Calculated properties

MACE-MPA-0 (machine-learned potential) predicts that In2BAs2Sb (space group I-4m2) (remark: doubtful: it relaxed to a cell whose proportions differ from the given one's by over 8%) has a lowest optical phonon frequency at Γ (imaginary shown as negative) of 28.11 1/cm.
RPBE gives rhombohedral Bi (space group R-3m) a cell volume per atom of 38.9 Å3/atom. Experiment gives Bi (R-3m) a volume of 35.07 Å³/atom (78 K, diffraction).
r2SCAN+rVV10 gives Ba₅H₂O₂I₄ (space group No. 63) a formation energy from the elements of -2.11 eV atom⁻¹.
PBE0 predicts that CaBi₆Zr₆F₄₄ (space group No. 216) has a cell volume per atom of 19.1 Å3/atom.
DFT (r2SCAN) predicts that Si: the Si(001) surface with 2 P and 4 H added, structure 9951cd has an energy relative to the starting structure of -0.39 eV.
r2SCAN+rVV10 predicts that ZnGaSbTe (space group No. 160) has a K_0 of 53 GPa.
DFT (r2SCAN) predicts that Sc₂CrO₆ (space group No. 21) has a mass density of 2.78 g/cm3 and an E_coh of 5.99 eV atom⁻¹.
DFT-PBEsol gives RbLaS2 (space group R-3m) (-0.8% uniaxial strain along [0001]) an ε(0) of 12.5.
hybrid DFT (HSE06) predicts that NaMoO₂(AsO₄) (space group No. 29) has a computed band gap of 4.22 eV.
DFT (r2SCAN) predicts that full-Heusler Ru₂TaGa has a mass density of 12.93 g/cm3, a signed distance to the hull of all other phases (positive above) of -170 meV per atom, an E_coh of 6.50 eV atom⁻¹ and a DOS at the Fermi level of 0.02 per eV per atom.
DFT (r2SCAN) predicts that PbGe3O8 (space group Immm) (remark: doubtful: it includes the strain energy of another functional's geometry) has an excess enthalpy over a mechanical mixture of P42/mnm PbO₂ and P42/mnm GeO₂ of 97.29 meV per atom.
DFT (r2SCAN) predicts that MgGeO₂ (space group No. 166) has a mass density of 4.745 g/cm3, a mean NN distance of 2.190 Å, a lattice constant a of 3.123 Å, a unit-cell parameter c of 16.03 Å and an O-site bond length averaged over the 6 nearest neighbours of 2.249 Å.
DFT (r2SCAN) predicts that LuVO₃ (space group No. 148) has a largest atomic magnetic moment of 1.55 μB, a spontaneous magnetization of 0.40 T and an energy change from FM to the most stable non-FM ordering of 1 meV per magnetic atom. In the lab, LuVO3 (Pnma) shows an ordered moment of 1.2 μB (single crystal, for V, single-crystal neutron diffraction and spherical neutron polarimetry).
DFT (r2SCAN) gives Th₂UO₆ (space group No. 164) a mass density of 10.29 g/cm3, a signed distance to the hull of all other phases (positive above) of 9 meV per atom and an E_coh of 7.83 eV atom⁻¹.
anisotropic Eliashberg theory in r2SCAN gives Y₃GaAlSi₄ (space group No. 156) a r2SCAN superconducting critical temperature from the anisotropic Eliashberg equations of 4.8 K.
DFT-PBE predicts that Mn₃Fe₉B₂P₄ (space group No. 189) has a net magnetic moment μ of 1.39 μ_B/atom.
DFT-PBEsol predicts that an atomically thin sheet of tantalum disulfide (bilayer, one layer rotated by 180°, S directly above Ta) has a density of electronic states g(E) within roughly 0.2 eV on either side of the Fermi level of 0.745 states/eV per atom.
DFT (r2SCAN) gives Li₂Cl₃ (space group No. 12) a formation energy from the elements of -1.66 eV atom⁻¹.
DFT-PBEsol gives VMoN (space group No. 109) a density of electronic states g(E) within roughly 0.2 eV on either side of the Fermi level of 0.475 states/eV per atom, an unscreened plasma energy averaged over polarisation directions of 3.541 eV, an in-plane Drude plasma frequency of 3.465 eV, a Drude plasma energy ħω_p along the c axis of 3.689 eV, a directionally averaged resistivity–mean free path product of 14.57 10⁻¹⁶ Ω m² and a ρ_0λ within the basal plane of 15.66 10⁻¹⁶ Ω m².
r2SCAN+rVV10 predicts that TlBaScBr6 (space group P-1) has a mass density of 4.98 g/cm3, a signed distance to the hull of all other phases (positive above) of -6 meV per atom and an E_coh of 3.91 eV atom⁻¹.
PBEsol+DMFT at 600 K with U = 6.5 eV, paramagnetic gives SrVHO₂ (space group No. 123) (u: 6.5, double counting: following, kelvin: 600) an energy gap from paramagnetic DMFT of 0.0 eV, a DMFT mass enhancement of 7.4, a linear specific-heat coefficient γ (DMFT, per f.u.) of 30.6 mJ/(mol K²), a largest long-lived local moment of the paramagnet along a single axis from dynamical mean-field theory of 1.9 μB and a maximum root-mean-square z component of the instantaneous local moment in DMFT of 2.20 μB.
DFT (r2SCAN) gives Li3SbO3 (space group R3m) a formation energy from the elements of -1.74 eV atom⁻¹.
PET-OMat-S (machine-learned potential) gives Al₃PAs₂ (space group No. 119) (remark: without LO-TO splitting) an ω_max(Γ) of 418 1/cm.
DFT (r2SCAN) predicts that AlB2-type NbB2 (space group P6/mmm) (+2% uniaxial strain along [11-20], other dimensions held) has a density of electronic states g(E) within roughly 0.2 eV on either side of the Fermi level of 0.337 states/eV per atom, a ⟨v_F⟩ of 8.230 10⁵ m/s, an unscreened plasma energy averaged over polarisation directions of 8.374 eV, a directionally averaged resistivity–mean free path product of 6.307 10⁻¹⁶ Ω m², a strain energy of 6.796 meV per atom and a σ_uniaxial (tensile > 0) of 11.47 GPa.